Simulation summary

triclinic V₂NiO₆, absolute temperature 300 K by r2SCAN+U => lattice heat conductivity 5.8 W/m-K, isotopically pure κph 5.8 W/m-K, lattice thermal conductivity at a crystallite size of 100 nm 4.2 W/m-K, lattice contribution to the thermal diffusivity 2.1 mm²/s, volumetric heat capacity at constant volume 2.75 MJ/(m³ K), heat-capacity-weighted anharmonic linewidth (% of frequency) 1.7
MgZnTe2 (Cm), at 300 K by r2SCAN+rVV10 => a-axis phonon thermal conductivity κph 8.4 W/m-K, κ_lat (b axis) 9.2 W/m-K, lattice thermal conductivity along the c axis 8.0 W/m-K
WO3 (P21/c), at 600 K by r²SCAN => lattice heat conductivity 4.5 W/m-K, isotopically pure κph 4.5 W/m-K, lattice thermal conductivity at a crystallite size of 100 nm 4.1 W/m-K, lattice contribution to the thermal diffusivity 1.6 mm²/s, volumetric heat capacity at constant volume 2.82 MJ/(m³ K), heat-capacity-weighted anharmonic linewidth (% of frequency) 3.9
LiNbO3-type ZnTiO3 (R3c), at 600 K by r²SCAN => a-axis phonon thermal conductivity κph 2.9 W/m-K, κ_lat (b axis) 2.9 W/m-K, lattice thermal conductivity along the c axis 3.1 W/m-K
orthorhombic NbTaZnO₆ (P2₁2₁2, no. 18), absolute temperature 600 K by r²SCAN => a-axis phonon thermal conductivity κph 2.9 W/m-K, κ_lat (b axis) 1.9 W/m-K, lattice thermal conductivity along the c axis 2.0 W/m-K
tetragonal InAgGeS₄ (I4̄, no. 82), absolute temperature 600 K by r2SCAN+rVV10 => lattice heat conductivity 0.88 W/m-K, isotopically pure κph 0.88 W/m-K, lattice thermal conductivity at a crystallite size of 100 nm 0.70 W/m-K, lattice contribution to the thermal diffusivity 0.53 mm²/s, volumetric heat capacity at constant volume 1.67 MJ/(m³ K), heat-capacity-weighted anharmonic linewidth (% of frequency) 6.0
cubic AlPtTa (F4̄3m, no. 216), absolute temperature 300 K by r²SCAN => lattice heat conductivity 57 W/m-K, isotopically pure κph 58 W/m-K, lattice thermal conductivity at a crystallite size of 100 nm 21 W/m-K, lattice contribution to the thermal diffusivity 27 mm²/s, volumetric heat capacity at constant volume 2.08 MJ/(m³ K), heat-capacity-weighted anharmonic linewidth (% of frequency) 0.19
monoclinic CdGeAsP (Cc, no. 9), absolute temperature 600 K by r²SCAN => a-axis phonon thermal conductivity κph 3.8 W/m-K, κ_lat (b axis) 3.5 W/m-K, lattice thermal conductivity along the c axis 3.8 W/m-K
tetragonal ordered CdGe₀.₅Si₀.₅P₂ (I4̄, no. 82), absolute temperature 300 K by r²SCAN => a-axis phonon thermal conductivity κph 13 W/m-K, κ_lat (b axis) 13 W/m-K, lattice thermal conductivity along the c axis 12 W/m-K
rhombohedral ScMg₂BiO₆ (R3, no. 146), absolute temperature 300 K by r²SCAN => a-axis phonon thermal conductivity κph 9.3 W/m-K, κ_lat (b axis) 9.3 W/m-K, lattice thermal conductivity along the c axis 9.6 W/m-K
CaLa2Se4 (P2/m), at 300 K by r2SCAN+rVV10 => a-axis phonon thermal conductivity κph 3.0 W/m-K, κ_lat (b axis) 3.9 W/m-K, lattice thermal conductivity along the c axis 2.2 W/m-K
BaGaPO (P3m1), at 300 K by r²SCAN => lattice heat conductivity 5.1 W/m-K, isotopically pure κph 5.1 W/m-K, lattice thermal conductivity at a crystallite size of 100 nm 3.4 W/m-K, lattice contribution to the thermal diffusivity 3.0 mm²/s, volumetric heat capacity at constant volume 1.69 MJ/(m³ K), heat-capacity-weighted anharmonic linewidth (% of frequency) 2.1
triclinic WLiNa₃O₅ (P1̄, no. 2), absolute temperature 300 K by r²SCAN => a-axis phonon thermal conductivity κph 2.8 W/m-K, κ_lat (b axis) 2.6 W/m-K, lattice thermal conductivity along the c axis 2.1 W/m-K
Ba4SrF10 (I4/m), at 300 K by r²SCAN => lattice heat conductivity 4.6 W/m-K, isotopically pure κph 4.6 W/m-K, lattice thermal conductivity at a crystallite size of 100 nm 3.0 W/m-K, lattice contribution to the thermal diffusivity 2.3 mm²/s, volumetric heat capacity at constant volume 2.02 MJ/(m³ K), heat-capacity-weighted anharmonic linewidth (% of frequency) 2.9
tetragonal CrAl₂S₄ (I4̄, no. 82), absolute temperature 600 K by r²SCAN => lattice heat conductivity 3.1 W/m-K, isotopically pure κph 3.1 W/m-K, lattice thermal conductivity at a crystallite size of 100 nm 2.2 W/m-K, lattice contribution to the thermal diffusivity 1.7 mm²/s, volumetric heat capacity at constant volume 1.82 MJ/(m³ K), heat-capacity-weighted anharmonic linewidth (% of frequency) 2.9
hexagonal PbS (P6₃mc, no. 186), absolute temperature 300 K by r2SCAN+rVV10 => lattice heat conductivity 1.7 W/m-K, isotopically pure κph 1.7 W/m-K, lattice thermal conductivity at a crystallite size of 100 nm 1.4 W/m-K, lattice contribution to the thermal diffusivity 1.1 mm²/s, volumetric heat capacity at constant volume 1.49 MJ/(m³ K), heat-capacity-weighted anharmonic linewidth (% of frequency) 7.4 [experiment: PbS (Fm-3m): thermal conductivity = 2.24 W/(m K) (polycrystal, 295 K, less the electrons' part, from thermal diffusivity)]
rhombohedral MoO₃ (R3c, no. 161), absolute temperature 300 K by r²SCAN => a-axis phonon thermal conductivity κph 5.5 W/m-K, κ_lat (b axis) 5.5 W/m-K, lattice thermal conductivity along the c axis 5.4 W/m-K
CsCl-type RhIn (Pm-3m), at 300 K by r²SCAN (remark: metallic, and in good metals electrons carry most of the heat; the lattice part leaves out scattering by electrons, so may be too high) => lattice heat conductivity 9.4 W/m-K, isotopically pure κph 9.4 W/m-K, lattice thermal conductivity at a crystallite size of 100 nm 7.5 W/m-K, lattice contribution to the thermal diffusivity 3.9 mm²/s, volumetric heat capacity at constant volume 2.42 MJ/(m³ K), heat-capacity-weighted anharmonic linewidth (% of frequency) 1.4
zircon-type LuPO4 (I41/amd), at 300 K by r²SCAN => lattice heat conductivity 16 W/m-K, isotopically pure κph 16 W/m-K, lattice thermal conductivity at a crystallite size of 100 nm 8.4 W/m-K, lattice contribution to the thermal diffusivity 6.5 mm²/s, volumetric heat capacity at constant volume 2.39 MJ/(m³ K), heat-capacity-weighted anharmonic linewidth (% of frequency) 1.1 [experiment: thermal conductivity = 11.97 W/(m K) (polycrystal, 98% dense, 293 K, from thermal diffusivity and specific heat)]
monoclinic Cu₂Sr₄O₇ (P2₁/c, no. 14), absolute temperature 600 K by r²SCAN => lattice heat conductivity 2.1 W/m-K, isotopically pure κph 2.1 W/m-K, lattice thermal conductivity at a crystallite size of 100 nm 1.8 W/m-K, lattice contribution to the thermal diffusivity 0.74 mm²/s, volumetric heat capacity at constant volume 2.85 MJ/(m³ K), heat-capacity-weighted anharmonic linewidth (% of frequency) 6.5
monoclinic OsLa₂NaO₆ (P2₁/c, no. 14), absolute temperature 300 K by r²SCAN => lattice heat conductivity 3.2 W/m-K, isotopically pure κph 3.2 W/m-K, lattice thermal conductivity at a crystallite size of 100 nm 2.2 W/m-K, lattice contribution to the thermal diffusivity 1.3 mm²/s, volumetric heat capacity at constant volume 2.50 MJ/(m³ K), heat-capacity-weighted anharmonic linewidth (% of frequency) 2.8
rhombohedral Al₂NiGeO₆ (R3, no. 146), absolute temperature 300 K by r2SCAN+U => a-axis phonon thermal conductivity κph 20 W/m-K, κ_lat (b axis) 20 W/m-K, lattice thermal conductivity along the c axis 21 W/m-K
tetragonal ReSm₂O₅ (P4/n, no. 85), absolute temperature 300 K by r²SCAN => a-axis phonon thermal conductivity κph 3.8 W/m-K, κ_lat (b axis) 3.8 W/m-K, lattice thermal conductivity along the c axis 4.5 W/m-K
tetragonal ordered In₀.₅Al₀.₅Sb (I4̄2d, no. 122), absolute temperature 300 K by r2SCAN+rVV10 => a-axis phonon thermal conductivity κph 15 W/m-K, κ_lat (b axis) 15 W/m-K, lattice thermal conductivity along the c axis 14 W/m-K
rhombohedral NiFe₂P₃O₁₂ (R3̄c, no. 167), absolute temperature 600 K by r2SCAN+U (remark: metallic, and in good metals electrons carry most of the heat; the lattice part leaves out scattering by electrons, so may be too high) => a-axis phonon thermal conductivity κph 1.5 W/m-K, κ_lat (b axis) 1.5 W/m-K, lattice thermal conductivity along the c axis 1.5 W/m-K
orthorhombic Mg₂BN₂Cl (Pbca, no. 61), absolute temperature 600 K by r²SCAN => lattice heat conductivity 1.6 W/m-K, isotopically pure κph 1.6 W/m-K, lattice thermal conductivity at a crystallite size of 100 nm 1.5 W/m-K, lattice contribution to the thermal diffusivity 0.63 mm²/s, volumetric heat capacity at constant volume 2.56 MJ/(m³ K), heat-capacity-weighted anharmonic linewidth (% of frequency) 6.6
RbEu3F10 (Fm-3m), at 300 K by r²SCAN => lattice heat conductivity 2.1 W/m-K, isotopically pure κph 2.1 W/m-K, lattice thermal conductivity at a crystallite size of 100 nm 1.7 W/m-K, lattice contribution to the thermal diffusivity 0.85 mm²/s, volumetric heat capacity at constant volume 2.50 MJ/(m³ K), heat-capacity-weighted anharmonic linewidth (% of frequency) 4.0
rhombohedral ErNaS₂ (R3̄m, no. 166), absolute temperature 600 K by r²SCAN => lattice heat conductivity 2.0 W/m-K, isotopically pure κph 2.1 W/m-K, lattice thermal conductivity at a crystallite size of 100 nm 1.7 W/m-K, lattice contribution to the thermal diffusivity 1.1 mm²/s, volumetric heat capacity at constant volume 1.84 MJ/(m³ K), heat-capacity-weighted anharmonic linewidth (% of frequency) 4.8
trigonal ZrHf₂Ba₃O₉ (P3̄m1, no. 164), absolute temperature 600 K by r²SCAN => lattice heat conductivity 3.0 W/m-K, isotopically pure κph 3.0 W/m-K, lattice thermal conductivity at a crystallite size of 100 nm 2.6 W/m-K, lattice contribution to the thermal diffusivity 1.1 mm²/s, volumetric heat capacity at constant volume 2.68 MJ/(m³ K), heat-capacity-weighted anharmonic linewidth (% of frequency) 5.9
SmBS3 (Pna21), at 300 K by r²SCAN => lattice heat conductivity 1.6 W/m-K, isotopically pure κph 1.6 W/m-K, lattice thermal conductivity at a crystallite size of 100 nm 1.2 W/m-K, lattice contribution to the thermal diffusivity 0.94 mm²/s, volumetric heat capacity at constant volume 1.70 MJ/(m³ K), heat-capacity-weighted anharmonic linewidth (% of frequency) 2.8
tetragonal SrTe₂ (I4/mcm, no. 140), absolute temperature 300 K by r2SCAN+rVV10 => a-axis phonon thermal conductivity κph 2.1 W/m-K, κ_lat (b axis) 2.1 W/m-K, lattice thermal conductivity along the c axis 1.8 W/m-K
monoclinic Mn₅O₈ (C2/m, no. 12), absolute temperature 300 K by r2SCAN+U => lattice heat conductivity 14 W/m-K, isotopically pure κph 14 W/m-K, lattice thermal conductivity at a crystallite size of 100 nm 8.2 W/m-K, lattice contribution to the thermal diffusivity 4.8 mm²/s, volumetric heat capacity at constant volume 2.88 MJ/(m³ K), heat-capacity-weighted anharmonic linewidth (% of frequency) 1.0